Simulation summary

MnCeSi2(150) [Cmcm, No. 63], terminated by Mn over 2 Si by r2SCAN → surface energy 1.1 J/m²
Ir3Zr2Y [P4/mmm, No. 123] by r2SCAN → width of hyperbolic range 0.00 eV, mean interband ε2 from 800 to 2500 nm 34
AlTi4W5 [P4/mmm] by SevenNet-0 (machine-learned potential) (remark: doubtful: it relaxed to a cell whose proportions differ from the given one's by over 8%) → elastic constant C44 44.18 GPa, Poisson's ratio (Hill average) 0.395, longitudinal speed of sound in a polycrystal 4.640 km/s, transverse speed of sound in a polycrystal 1.937 km/s, elastic Debye temperature 260.5 K
PbBr3 [C2/m] by r2SCAN+rVV10 shifted to the HSE06 gap → refractive index at long wavelengths 2.34, electronic permittivity 5.48, refractive index at 589 nm 2.64, birefringence at long wavelengths 0.821, birefringence at 589 nm 1.330, onset of direct absorption at 1 per μm 2.67 eV
LuMn2O5 [Pbam] by r2SCAN+U → Curie Weiss temperature 21 K [lab value: Curie-Weiss temperature = -415 K (single crystal, Curie-Weiss fit above 55 K, magnetic susceptibility)]
MnK2GeSe4 [I-42m, No. 121] by HSE06 → calculated band gap 2.6 eV
R-3m Ti5Al2C3(0001) on Fm-3m HfO2(111) by r2SCAN+rVV10 with HSE06 band edges (remark: this method failed a lab check: a barrier's change between two metals on one substrate) → electron barrier 1.00 eV, hole barrier 4.43 eV
Tb2SmK3Te6 [C2/m, No. 12] by r2SCAN+rVV10 (remark: 4f levels left out) → energy above hull 0.0 meV/atom, density 5.29 g/cm³, formation energy with spin-orbit coupling -1.652 eV/atom
YBO2Se [Cmc21] by r2SCAN → electrons per atom (filled shells, Se 4p) 4.8, band centre from the valence band top (filled shells, Se 4p) -1.33 eV
InY3O6 [R-3, No. 148], Cl_O center, Wyckoff position 18f (0.03, 0.21, 0.4), at the chemical potential limit most favorable to the defect by r2SCAN with HSE06 band edges → formation energy with Fermi level at valence band top (charge +1) -1.47 eV, formation energy with Fermi level at valence band top (charge -1) 7.29 eV
K3YBi2S6 [C2/m] by r2SCAN shifted to the HSE06 gap + spin-orbit coupling → calculated onset above band gap 0.24 eV, onset of direct absorption at 10 per μm 2.60 eV, direct absorption at 589 nm 0.00 per μm, efficiency of an ideal solar cell 0.5 μm thick by direct absorption 12.6 %
Na2LiCaCl5 [Cmc21] by r2SCAN+rVV10 → mean Bader charge (Na) 0.90 e, mean Bader charge (Li) 0.90 e, mean Bader charge (Ca) 1.58 e, mean Bader charge (Cl) -0.85 e
Au7Nb [Fm-3m, No. 225] by SCAN → calculated band gap 0.0 eV
tetragonal zirconium oxide by PBEsol (remark: without LO-TO splitting) → top optical phonon 642 cm⁻¹ [lab value: highest zone-centre phonon = 648 cm⁻¹ (tetragonal, powder, Raman spectroscopy)]
C16H14BrNO2S2 [P-1, No. 2] by r2SCAN+rVV10 → energy of formation 0.0 eV per atom
RhCoAs(102) [Pnma, No. 62] by PBEsol → surface energy 1.6 J/m²